DFT results

- NbSeF2 (P-1): r²SCAN+rVV10 formation energy -2.38 eV per atom
- CaMn2As2 (P-3m1, #164): r²SCAN + SOC magnetic anisotropy constant -0.67 MJ/m³, magnetic anisotropy energy -0.23 meV per magnetic atom
- Zn4TaNbN6 (Cm): DFT-PBEsol static dielectric constant 13.6
- Ca6Co(CN2)2N3 (P21212, #18): DFT-r2SCAN mean phonon frequency (Ca) 210 cm-1, mean phonon frequency (Co) 209 cm-1, mean phonon frequency (C) 862 cm-1, mean phonon frequency (N) 484 cm-1
- In4Te3 (tetraindium tritelluride) (Pnnm, #58), (100) biaxial strain, ε = -1.5%: DFT-PBEsol volume 30.5 Å³ per atom [measured: unstrained In4Te3 (Pnnm): volume 31.62 Å³/atom (diffraction)]
- half-Heusler MgCuSn: DFT-r2SCAN unscreened plasma energy of free electrons 7.10 eV, lowest plasmon 2.03 eV, width of clear window above plasmon 0.02 eV, plasmonic quality −ε1/ε2 at 633 nm 1.1, sunlight absorbed by an opaque piece 32 %, daylight through a 10 nm film 69 %
- RbPbMnCl5 (C2/c): r²SCAN+U+rVV10 volume 31.9 Å³ per atom
- SrBeSbH (P3m1, #156), ε_[0001] = -3%, uniaxial: SOGGA11 lowest optical phonon at the zone centre (negative if imaginary) 118.3 cm⁻¹
- Hf2Rh3Zn2 (C2/m): DFT-r2SCAN interband ε2 (0.5 eV) 22, interband ε2 (0.75 eV) 31, interband ε2 (1 eV) 27, interband ε2 (1.25 eV) 27, interband ε2 (1.5 eV) 23, interband ε2 (2 eV) 20
- KV2IO8 (C2/m): DFT-HSE06 calculated band gap 2.51 eV
- MnNiF6 (R-3, #148), (11-20) facet, thickness t = 4.9 Å: DFT-r2SCAN surface ionization energy 8.36 eV
- Ti6C3P (P21/m, #11): DFT-r2SCAN mean Bader basin volume (Ti) 10.2 Å³, mean Bader basin volume (C) 14.4 Å³, mean Bader basin volume (P) 19.9 Å³